{"formula": "MnGaGe", "sg": "P4/nmm", "xc": "DFT (r2SCAN)", "magnetic moment [μB/atom]": 0.00, "measured": "saturation moment per atom = 0.5533 μB (4.2 K, saturation magnetization)"}
{"formula": "Ti₆IrPt₅", "sg": "C2/m", "xc": "DFT (r2SCAN)", "magnetic moment [μB/atom]": 0.00}
{"formula": "NiGaGe", "sg": "F4̄3m", "xc": "DFT (r2SCAN)", "magnetic moment [μB/atom]": 0.00}
{"formula": "NiO₂F₂", "sg": "P1̄", "case": "with the lattice vectors of PdO₂F₂", "xc": "hybrid DFT (HSE06)", "magnetic moment [μB/atom]": 0.00}
{"formula": "Sc2RhGa", "sg": "P4/mmm", "xc": "DFT (r2SCAN)", "magnetic moment [μB/atom]": 0.00}
{"formula": "Ag₂NpBr₅", "sg": "P1", "xc": "r2SCAN+rVV10", "magnetic moment [μB/atom]": 0.50}
{"formula": "Sr₂InIrO₆", "sg": "Fm3̄m", "xc": "DFT (r2SCAN)", "magnetic moment [μB/atom]": 0.20}
{"formula": "Ba₂SmCu₃O₆", "sg": "P4/mmm", "xc": "DFT-PBEsol", "remark": "doubtful: a reported test of magnetic order or of stability may not show what is said of it", "magnetic moment [μB/atom]": 0.39}
{"formula": "Cu3Au-type Mn₃Ge", "xc": "DFT (r2SCAN)", "magnetic moment [μB/atom]": 0.00, "measured": "Mn3Ge (D0_22, I4/mmm): saturation moment per atom = 0.23 μB (298 K, composition Mn3.4Ge)"}
{"formula": "CaSn₇Nb₈O₂₈", "sg": "C2", "xc": "r2SCANh", "magnetic moment [μB/atom]": 0.00}
{"formula": "CrFe5Pt6", "sg": "Cmmm", "xc": "DFT (r2SCAN)", "magnetic moment [μB/atom]": 1.20}
{"formula": "La₄GeBi₂", "sg": "I4̄2d", "xc": "r2SCAN+rVV10", "magnetic moment [μB/atom]": 0.24}